Crystal; Symmetry; System; Functional; Remark; Result; experiment
Ti2Co3Zn; P4/mmm; -; DFT (r2SCAN); -; net magnetic moment μ 0.00 μB/atom; -
cubic Zr3NbC4; Pm-3m; -; PBEsol+DMFT at 600 K with a fixed double counting; -; magnetic-ion character at the poorer band edge in DMFT, set to 0 if gapless or if a wide band determines the gap 0.00 %; -
monoclinic Fe2Al9; P2_1/c; -; DFT (r2SCAN); -; "axial thermal expansivity (1/a)(da/dT) at room temperature 23.0 ×10⁻⁶ K⁻¹; thermal expansion coefficient along the b axis at room temperature 5.2 ×10⁻⁶ K⁻¹; α_c(300 K) 18.0 ×10⁻⁶ K⁻¹"; -
tetragonal Y2ScGaC; P4/mmm; -; PET-OMAD-S (machine-learned potential); -; cell volume per atom 20.6 Å³ per atom; -
tetragonal Y2MgRuC; P4/mmm; -; DFT (r2SCAN); -; "unscreened free-carrier plasma energy ħω_p 3.10 eV; minimum unscreened plasma energy over polarizations 2.95 eV; energy of the lowest-lying plasmon 14.71 eV; opaque-surface solar absorptance α_sol 48 %; fraction of daylight transmitted by a 10-nm-thick film 26 %; hyperbolic bandwidth 0.00 eV"; -
monoclinic C8H18Si2; P2_1/c; -; r2SCAN+rVV10; -; "ratio of bulk modulus to shear modulus 1.97; longitudinal sound velocity v_L 3.75 km/s; shear-wave speed c_s 2.06 km/s; average sound velocity 2.30 km/s; Debye temperature θ_D 319 K; κ_ph,min 0.95 W/m-K"; -
monoclinic potassium cyanamide (K2CN2); C2/m; -; r2SCAN+rVV10; -; calculated energy band gap 3.90 eV; -
moganite (silica); -; +1% biaxial strain in the (010) plane; DFT (PBEsol); -; cell volume per atom 13.3 Å³ per atom; unstrained SiO2 (C2/c): volume = 12.67 Å³/atom (298 K, diffraction)
orthorhombic Cu2ZnGeSe2S2; Pmn2_1; -; r2SCAN shifted to the HSE06 gap; -; "n(0) 2.76; clamped-ion dielectric permittivity ε(∞) 7.62; index of refraction at 589 nm 3.08; Δn (long-wavelength limit) 0.055; optical anisotropy Δn (589 nm) 0.189; direct absorption onset at α = 1 μm⁻¹ 1.60 eV"; -
orthorhombic MnRhNiGa; Pmmm; -; DFT (PBEsol); -; cell volume per atom 12.7 Å³ per atom; -
NbMo2Se2Te4; P3m1; -; vdW-DF3-opt1; -; calculated energy band gap 0.00 eV; -
orthorhombic Ti4NiGa3; Pmm2; -; DFT (r2SCAN); -; average spin moment per Ni atom including induced moments 0.34 μ_B; -
tetragonal tantalum dioxide (TaO2); I4_1/a; -; DFT (r2SCAN); -; "electron polaron coupling constant α 0.699; electron polaron binding energy 40 meV; electron polaron effective mass 0.72 m₀; average LO phonon energy 57 meV"; -
monoclinic lithium tetrachloroaluminate (LiAlCl4); P2_1/c; holes; HSE06 + SOC; The holes are so heavy that they may hop rather than move in bands, which the calculation assumes; maximum PF/τ at room temperature 6.5 ×10¹⁰ W/(m K² s); -
Cu5ZnTi4Ta4O24; P222; -; r2SCAN+U; -; calculated minimum direct energy gap 2.05 eV; -
monoclinic PbCO2Cl; C2/m; +1% biaxial strain in the (010) plane; MN15; -; calculated energy band gap 6.18 eV; -
cubic MgS2; Pa-3; -2% biaxial strain in the (001) plane; DFT (r2SCAN); -; "crystallographic density D_x 2.666 g/cc; average nearest-neighbour interatomic distance 2.233 Å; minimum first-shell distance around Mg 2.542 Å; distance from Mg to its farthest first-shell neighbor 2.607 Å; strain perpendicular to the (001) plane 1.274 %"; -
tetragonal HgNi2O4; I4_1/amd; -; r2SCAN+U+rVV10; -; cell volume per atom 11.1 Å³ per atom; -
trigonal RbNaGeF6; P312; -; DFT (r2SCAN); -; "average Bader charge of Rb 0.94 e; average Bader charge of Na 0.91 e; average Bader charge of Ge 2.79 e; average Bader charge of F -0.77 e"; -
tetragonal La3Fe2Ge2N3; I4/mmm; -; DFT (r2SCAN); metallic, and in good metals electrons carry most of the heat; "ratio of bulk modulus to shear modulus 1.96; longitudinal sound velocity v_L 5.48 km/s; shear-wave speed c_s 3.02 km/s; average sound velocity 3.37 km/s; Debye temperature θ_D 391 K; κ_ph,min 0.98 W/m-K"; -
rhombohedral Y12ScC7; R-3; -; DFT (r2SCAN); -; bulk modulus K 74 GPa; -
orthorhombic K2MnS2; Ibam; (130) slab, K-terminated, with a half layer of S and KS beneath, from the bulk band edges; r2SCAN+rVV10; -; surface EA 0.03 eV; -
orthorhombic Fe2OCl2; Fddd; -; r2SCAN+U shifted to the HSE06 gap; -; "refractive index n_a at 589 nm 2.03; n (E ∥ b, λ = 589 nm) 2.06; refractive index along the c axis at 589 nm 2.04"; -
orthorhombic BaMnS2; Pnma; -; r2SCAN+rVV10; -; "unsigned quadrupole coupling constant (QCC) of Mn 12.6 MHz; highest-frequency Mn NQR line 3.56 MHz"; -